First-principles data

CrPt2 (I4/mmm) by r²SCAN → relative change in magnetic moment per unit volumetric strain, (dM/M)/(dV/V) 1.09, inverse volume compressibility 222 GPa
La2MnIr4Si3 (P-4m2) by r²SCAN → relative change in magnetic moment per unit volumetric strain, (dM/M)/(dV/V) 0.76, inverse volume compressibility 165 GPa
CrRh6Al (P4/mmm) by r²SCAN → relative change in magnetic moment per unit volumetric strain, (dM/M)/(dV/V) 2.25, inverse volume compressibility 236 GPa
Ni4InSe8 (F-43m) by r²SCAN → relative change in magnetic moment per unit volumetric strain, (dM/M)/(dV/V) 0.81, inverse volume compressibility 60.7 GPa
Y4Mg5Co2 (P2/m) by r²SCAN → relative change in magnetic moment per unit volumetric strain, (dM/M)/(dV/V) 0.86, inverse volume compressibility 43.0 GPa
Ti6Nb2Mo (P-3m1) by r²SCAN → relative change in magnetic moment per unit volumetric strain, (dM/M)/(dV/V) 2.09, inverse volume compressibility 130 GPa
TiAuZnAl (Pmmm) by r²SCAN → relative change in magnetic moment per unit volumetric strain, (dM/M)/(dV/V) 4.76, inverse volume compressibility 129 GPa
Sc6Co5Ru (Immm) by r²SCAN → relative change in magnetic moment per unit volumetric strain, (dM/M)/(dV/V) 2.16, inverse volume compressibility 104 GPa
BaLaMnS4 (Cmcm) by r²SCAN → relative change in magnetic moment per unit volumetric strain, (dM/M)/(dV/V) 0.30, inverse volume compressibility 66.7 GPa
EuPt4B (P6/mmm) by r²SCAN → relative change in magnetic moment per unit volumetric strain, (dM/M)/(dV/V) 0.04
Ni3Ga2Te2 (R-3m) by r²SCAN → relative change in magnetic moment per unit volumetric strain, (dM/M)/(dV/V) 4.35, inverse volume compressibility 22.9 GPa
NbCoAu (Cmcm) by r²SCAN → relative change in magnetic moment per unit volumetric strain, (dM/M)/(dV/V) 1.47, inverse volume compressibility 176 GPa
GeV2S4 (C2/m) by r²SCAN → relative change in magnetic moment per unit volumetric strain, (dM/M)/(dV/V) 0.24, inverse volume compressibility 59.4 GPa
Fe2Co3 (C2/m) by r²SCAN → relative change in magnetic moment per unit volumetric strain, (dM/M)/(dV/V) 0.44, inverse volume compressibility 197 GPa
BaMn3Cr4O12 (Im-3) by r2SCAN+U → relative change in magnetic moment per unit volumetric strain, (dM/M)/(dV/V) 0.27, inverse volume compressibility 211 GPa
Ba2LaRh4Sb3 (P-4m2) by r²SCAN → relative change in magnetic moment per unit volumetric strain, (dM/M)/(dV/V) 3.02, inverse volume compressibility 87.0 GPa
Sc2Ni3Pt3 (Pmmm) by r²SCAN → relative change in magnetic moment per unit volumetric strain, (dM/M)/(dV/V) 1.45, inverse volume compressibility 186 GPa
SrRuO3 (Cmmm) by r²SCAN → relative change in magnetic moment per unit volumetric strain, (dM/M)/(dV/V) 2.45, inverse volume compressibility 153 GPa; vs lab value: SrRuO3 (Pnma): bulk modulus = 171.7 GPa (polycrystal, 97% dense, ultrasonic pulse-echo)
Sc4C (P-3m1) by r²SCAN → relative change in magnetic moment per unit volumetric strain, (dM/M)/(dV/V) 0.78, inverse volume compressibility 63.0 GPa
Ti4BTe2 (I4/m) by r²SCAN → relative change in magnetic moment per unit volumetric strain, (dM/M)/(dV/V) 2.36, inverse volume compressibility 79.9 GPa
Y12Co6Pb (Im-3) by r²SCAN → relative change in magnetic moment per unit volumetric strain, (dM/M)/(dV/V) 2.91, inverse volume compressibility 53.4 GPa
Y5Al (P4/mmm) by r²SCAN → relative change in magnetic moment per unit volumetric strain, (dM/M)/(dV/V) 0.42, inverse volume compressibility 45.7 GPa
Ti6RhAu (Pm-3) by r²SCAN → relative change in magnetic moment per unit volumetric strain, (dM/M)/(dV/V) 1.82, inverse volume compressibility 150 GPa
YV6Sn4 (R-3m) by r²SCAN → relative change in magnetic moment per unit volumetric strain, (dM/M)/(dV/V) 3.36, inverse volume compressibility 108 GPa